Calculated properties

formula	symmetry	system	method	remark	result	experiment
Cl6 Fe1 Mo1	P$\bar{3}$1c	-	r²SCAN+U+rVV10	-	theoretical E$_g$ (direct) 1.80 eV	-
Br1 Ca1 Cl1 I2 Rb2	Immm	-	rev-vdW-DF2	-	formation energy per atom -2.1 eV/atom	-
Al2 Mg2 Mn1 S6	C2/m	-	PBEsol+DMFT	-	largest long-lived d-shell local moment in the paramagnetic state 4.771 μ_B; largest equal-time local magnetic moment of any d shell 4.795 μ_B	-
Ge1 Mg6 Sb1	P4/nmm	(203) face	r²SCAN+rVV10	-	workfunction 3.2 eV	-
amorphous Zr-Hf-Ba-O-N (cation ratio Zr:Hf:Ba = 54:38:8, N/(N+O) = 0.25)	-	-	r²SCAN+rVV10	a learned potential made the glass	harmonic specific heat at 500 K 0.392 J/(g K); harmonic specific heat at 600 K 0.405 J/(g K)	-
Cd1 Ge1 Li2 S4	Pmn2$_1$	-	r²SCAN+rVV10	-	elastic shear modulus 18 GPa; Young's modulus of elasticity 47 GPa	-
Cu1 O3 P1	P4$_2$/mnm	-	SCAN0	-	theoretical energy band gap 3.3 eV	-
ordered SrSe$_{0.25}$S$_{0.75}$	P4/mmm	-	r²SCAN+rVV10	-	per-axis rms displacement of Sr atoms from equilibrium at 298 K 0.093 Å; per-axis rms displacement of Se atoms from equilibrium at 298 K 0.090 Å; per-axis rms displacement of S atoms from equilibrium at 298 K 0.094 Å	-
Co1 Mg1 Si1	P4/nmm	-	r²SCAN	-	density of states at the Fermi level 0.39 per eV per atom	-
Au2 Ru1 Y3	P4/mmm	-	r²SCAN	-	Y 4d electron count per atom (filled states) 2.1; occupied Y 4d band center relative to the Fermi level -2.39 eV; Ru 4d electron count per atom (filled states) 7.5; occupied Ru 4d band center relative to the Fermi level -1.77 eV; Au 5d electron count per atom (filled states) 9.6; occupied Au 5d band center relative to the Fermi level -5.12 eV	-
SrEuI4	P2/m	-	r²SCAN+rVV10	-	energy per unit area required to peel a layer from the bulk 9.6 meV/Å^2; exfoliation energy 62 meV atom⁻¹; ionization potential (IP) of the isolated layer 4.27 eV; monolayer electron affinity χ 2.88 eV	-
Al7 Ga12 Mg1	R$\bar{3}$	-	r²SCAN	-	average volume per atom 18 Å³ per atom	-
O5 Pr2 S2 Zr2	I4/mmm	-	PBEsol	-	magnetic moment per atom 0.4 μB per atom	-
H1 O2 Rh1	Pmn2$_1$	for T = 600 K	r²SCAN	-	frequency at 50% cumulative lattice thermal conductivity 134 1/cm; frequency at 90% cumulative lattice thermal conductivity 222 1/cm	-
ZnSnSb2	I-42d	+3% uniaxial strain along [100]	PET-OMat-S (machine-learned potential)	-	average volume per atom 33 Å³ per atom	-
Ge1 Mn1 Zn1	I4/mmm	-	r²SCAN	-	formation energy per atom -0.1 eV/atom	-
TiN(001)/HfO$_2$(210) (polar orthorhombic hafnia type)	-	-	r²SCAN+rVV10 with HSE06 band edges	-	Schottky barrier Φ$_n$ 1.77 eV	TiN on HfO2: Schottky barrier for electrons 2.6 eV (polycrystalline ALD film)
Ba1 F6 Ni1 Zn1	P312	-	PBEsol+U	-	average volume per atom 15 Å³ per atom	-
Ag2 O8 Pd1 S2	P$\bar{1}$	(010) face, O-terminated, with AgSO beneath	r²SCAN	-	isotropic part of the surface stress tensor (positive for tension) 1.1 N/m	-
Pd4InBi	C2/m	-	r²SCAN	-	elastic shear modulus 20.7 GPa; Young's modulus of elasticity 59.0 GPa; transverse contraction ratio 0.42; calculated density 11.7 g/cc; inverse volume compressibility 125 GPa; universal elastic anisotropy (A$_U$) 4.7	-
I1 O8 P2 Rb1	C2/m	-	r²SCAN	-	distance between the nearest phosphorus and oxygen atoms 1.48 Å; distance between the nearest iodine and oxygen atoms 2.06 Å; distance between the nearest rubidium and oxygen atoms 2.96 Å	-
Ge1 Sb3	R$\bar{3}$m	-	PBEsol	-	frequency of the lowest Γ-point optical mode (negative values denote imaginary frequencies) 36.74 1/cm	-
Br2 N1 P1	Cmc2$_1$	-	r²SCAN+D3(BJ)	-	average volume per atom 27 Å³ per atom	Br2 N1 P1 (Pnma): volume 26.63 Å³/atom (diffraction)
rhombohedral RbIO$_3$(11$\bar{2}$0) on a tetragonal InGaSb$_2$(100) [zincblende (110)] substrate	-	-	r²SCAN+rVV10	-	W$_{sep}$ 0.50 J/m²; smallest cross-interface atomic separation 2.33 Å; potential step due to the interface dipole -1.41 eV	-
Ni1 Sb1 Y1	P6$_3$mc	-	r²SCAN	-	average QTAIM charge of Y 1.63 e; average QTAIM charge of Ni -0.63 e; average QTAIM charge of Sb -1.00 e	-
La1 Rh2 Zn3	P6/mmm	-	r²SCAN	-	width of the hyperbolic region 0.00 eV; avg. Im ε$_{inter}$ for λ from 800 to 2500 nm 38	-
In2 Pd5 Rh1	Pbam	-	r²SCAN	-	average volume per atom 16 Å³ per atom	-
N4 Na1 Re1 Sr2	P2$_1$/m	-	r²SCAN	-	electron effective mass 0.99 mₑ	-
amorphous SiPKO$_x$ (Si:P:K = 68:20:12)	-	-	r²SCAN+rVV10	a learned potential made the glass	Cahill-Watson-Pohl minimum thermal conductivity at room temperature 0.88 W/mK; Cahill-Pohl lower limit to the thermal conductivity at high T 0.97 W/mK; longitudinal sound speed c$_L$ 4.72 km s⁻¹; v$_T$ 2.91 km s⁻¹	-
O4 Sc1 Ta1	Pnc2	Ta-on-Sc antisite defect (Ta$_{\mathrm{Sc}}$)	HSE06	-	ε(+2/+1) − E$_v$ 4.47 eV; E$_c$ − ε(+2/+1) 0.77 eV; ε(+1/0) − E$_v$ 4.84 eV; E$_c$ − ε(+1/0) 0.40 eV; ε(0/−1) − E$_v$ 4.85 eV; E$_c$ − ε(0/−1) 0.39 eV	-
amorphous Hf57Al23Mg20 oxide	-	-	r²SCAN+rVV10	a learned potential made the glass	Cahill-Watson-Pohl minimum thermal conductivity at room temperature 1.0 W/mK; Cahill-Pohl lower limit to the thermal conductivity at high T 1.2 W/mK; longitudinal sound speed c$_L$ 5.36 km s⁻¹; v$_T$ 2.84 km s⁻¹	-
Ag1 Zn8	C2/m	-	r²SCAN	-	average volume per atom 14 Å³ per atom	-